Simulation summary

AsHS2 (Pna2_1, no. 33) | r2SCAN+rVV10 shifted to the HSE06 gap | refractive index at long wavelengths 2.48 | electronic permittivity 6.13 | refractive index at 589 nm 2.63 | birefringence at long wavelengths 0.167 | birefringence at 589 nm 0.196 | Abbe number 12
Sr3Ag7In2 (R-3m) | r²SCAN | interband ε2 (0.5 eV) 152 | interband ε2 (0.75 eV) 67 | interband ε2 (1 eV) 39 | interband ε2 (1.25 eV) 25 | interband ε2 (1.5 eV) 20 | interband ε2 (2 eV) 9.9
intermetallic LaNb6Sn6 (P6/mmm, no. 191) | r²SCAN | colour CIELAB (L*) 75 | colour CIELAB (a*) 3 | colour CIELAB (b*) 1 | colour CIELAB (C*) 3
kalininite (ZnCr2S4) | r²SCAN | volume 17.9 Å³/atom; vs lab value: volume 17.72 Å³/atom (diffraction)
intermetallic MgHfRhCu (F-43m, no. 216) | r²SCAN | energy of formation -0.46 eV/atom
thallium neodymium selenide (TlNdSe2) (R-3m, no. 166) | r2SCAN+rVV10 | nearest neighbours (Nd–Se) 2.96 Å | nearest neighbours (Tl–Se) 3.30 Å
AlAs0.8125Sb0.1875/Al0.8125Ga0.1875As0.5Sb0.5 on InP(001) | HSE06 + SOC | electron barrier from the first layer into the second 0.338 eV | hole barrier from the first layer into the second -0.264 eV | calculated first layer's gap 1.491 eV | calculated second layer's gap 1.565 eV
vanadium germanide (VGe2) (I4/mcm, no. 140) | r²SCAN | interband ε2 (3 eV) 25 | interband ε2 (5 eV) 14
Ca2BiO2(AsO4) (Cmc2_1, no. 36), at 300 K | r²SCAN | cubic forces at classical thermal displacements percent of harmonic 16 | four phonon percent of heat carrying phonons scattering 13 | tunnelling percent of conductivity 20
InAsS3 (Cmc2_1, no. 36), As_i center | HSE06 (remark: further charges may be stable) | transition level above valence band (+3/+1) 0.85 eV | transition level below conduction band (+3/+1) 0.64 eV | transition level above valence band (+1/-1) 1.06 eV | transition level below conduction band (+1/-1) 0.44 eV
intermetallic Ta2RuNiSn2 (I-42d, no. 122) | PBEsol | elastic constant C13 120.8 GPa | elastic constant C33 279.0 GPa | elastic constant C44 76.85 GPa | Poisson's ratio (Hill average) 0.305 | longitudinal speed of sound in a polycrystal 4.930 km/s | transverse speed of sound in a polycrystal 2.609 km/s
SnBrI3 (P2_1, no. 4), at 3 GPa | rVV10 | lattice constant a 6.731 Å | lattice constant b 6.626 Å | lattice constant c 8.044 Å | density 5.363 g/cm³ | mean distance to the nearest neighbour 2.635 Å | shortest distance from Br to its first shell of neighbours 2.512 Å
monoclinic MnSb2S4 (C2/m, no. 12) | r2SCAN+rVV10 | gap slope with pressure -92.7 meV/GPa | calculated gap slope with log volume 2.25 eV | calculated least direct gap slope with log volume 0.67 eV | log moment slope with log volume 0.05 | hydrostatic bulk modulus 24.3 GPa
La2Hf2O7 (Cmc21), electrons | r2SCAN + SOC | Seebeck coefficient at 300 K (doping 1e+18 per cm³) -609 μV/K | Seebeck coefficient at 300 K (doping 1e+19 per cm³) -411 μV/K | Seebeck coefficient at 300 K (doping 1e+20 per cm³) -217 μV/K | Seebeck coefficient at 300 K (doping 1e+21 per cm³) -39 μV/K
K3Pr(PO4)2 (P21/m) | r²SCAN | bulk over shear modulus 2.33 | longitudinal sound speed 4.95 km/s | transverse sound speed 2.58 km/s | mean sound speed 2.89 km/s | Debye temperature 353 K | minimum lattice thermal conductivity 0.95 W/(m K)
InGaN2 (I-42d), Mg on Ga's site | r2SCAN with HSE06 band edges | transition level above valence band (0/-1) 0.04 eV | transition level below conduction band (0/-1) 1.45 eV